We ran r²SCAN+rVV10 on a-In14.1Al8.5Si7.4Sn7.1O62.9 (remark: a learned potential made the glass) and found that its phonon entropy at room temperature is 2.16 k_B per atom and its zero-point energy per atom is 78.1 meV atom⁻¹.

When Ca2Au7Ga2 in C2/m is calculated with r2SCAN, the energy above the convex hull is 75 meV atom⁻¹, the energy of cohesion is 3.56 eV atom⁻¹, the density of states at the Fermi energy is 0.34 per eV per atom, the γ_bare is 8.8 mJ/(mol K²), the density is 11.72 g cm⁻³ and the SOC-corrected formation energy is -0.496 eV atom⁻¹.

We ran r2SCAN on ScRuZn4 in F-43m and found that its energy above the convex hull is 0.0 meV atom⁻¹, its energy of cohesion is 3.06 eV atom⁻¹, its density of states at the Fermi energy is 0.60 per eV per atom, its γ_bare is 8.46 mJ/(mol K²) and its density is 7.88 g cm⁻³.

We ran r2SCAN on Ba2ZnIn3Sn4 in P-4m2 and found that its energy above the convex hull is 41 meV atom⁻¹, its energy of cohesion is 3.00 eV atom⁻¹, its density of states at the Fermi energy is 0.26 per eV per atom, its γ_bare is 6.1 mJ/(mol K²), its density is 6.35 g cm⁻³ and its SOC-corrected formation energy is -0.427 eV atom⁻¹.

When CrSO4·3H2O in Cc is calculated with r²SCAN+U, the CV,m at 50 K is 39 J/(mol K), the CV,m at 100 K is 86 J/(mol K), the CV,m at 200 K is 147 J/(mol K), the CV,m at 298 K is 192 J/(mol K), the CV,m at 600 K is 267 J/(mol K) and the CV,m at 1000 K is 308 J/(mol K).

We ran r²SCAN+rVV10 on a-Ta16Ti14.7O69.3 (remark: a learned potential made the glass) and found that its phonon entropy at room temperature is 2.26 k_B per atom and its zero-point energy per atom is 73.4 meV atom⁻¹.

We ran r2SCAN on Cr2B3 in Cmcm and found that its energy above the convex hull is 12 meV atom⁻¹, its energy of cohesion is 5.48 eV atom⁻¹, its density of states at the Fermi energy is 0.44 per eV per atom, its γ_bare is 5.15 mJ/(mol K²) and its density is 5.69 g cm⁻³. In experiments on Cr2B3 (Cmcm), the density is 5.6 g/cm³ (theoretical density).

When Ag2CdVTe4 in I-42m (under uniaxial strain of -1.5% in the [001] direction) is calculated with PBEsol+DMFT, the Sommerfeld parameter γ is 30.576 mJ/(mol K²).

We ran r²SCAN+rVV10 on KTh2Se6 in Immm and found that its energy above the convex hull is 0.0 meV atom⁻¹, its energy of cohesion is 5.01 eV atom⁻¹, its density of states at the Fermi energy is 0.08 per eV per atom, its γ_bare is 1.71 mJ/(mol K²), its density is 6.34 g cm⁻³ and its SOC-corrected formation energy is -1.690 eV atom⁻¹.

We ran r²SCAN+rVV10 on BaSe3 in P-421m and found that its CV,m at 50 K is 49.2 J/(mol K), its CV,m at 100 K is 77.6 J/(mol K), its CV,m at 200 K is 92.8 J/(mol K), its CV,m at 298 K is 96.4 J/(mol K), its CV,m at 600 K is 98.8 J/(mol K) and its CV,m at 1000 K is 99.6 J/(mol K).

When Li2LaRuO6 in Fm-3m is calculated with PBEsol+DMFT, the Sommerfeld parameter γ is 15.13 mJ/(mol K²).

When yttrium sesquioxide (Y2O3) in R-3c is calculated with PBEsol, the average linear CTE at room temperature is 6.206 ppm/°C, the mode-averaged Grüneisen parameter at room temperature is 1.109, the isobaric heat capacity Cp at room temperature is 102.80 J/(mol K) and the entropy S at T = 298.15 K is 103.40 J/(mol K). In experiments on Y2O3 (Ia-3), the heat capacity is 102 J/(mol K) (298.15 K, evaluated compilation). In experiments on Y2O3 (bcc, Ia-3), the Grüneisen parameter is 1.09 (high-temperature value, thermal expansion). In experiments on Y2O3 (cubic, Ia-3), the linear thermal expansion coefficient is 6.6 10⁻⁶/K (ceramic) and the standard entropy is 99 J/(mol K) (298 K).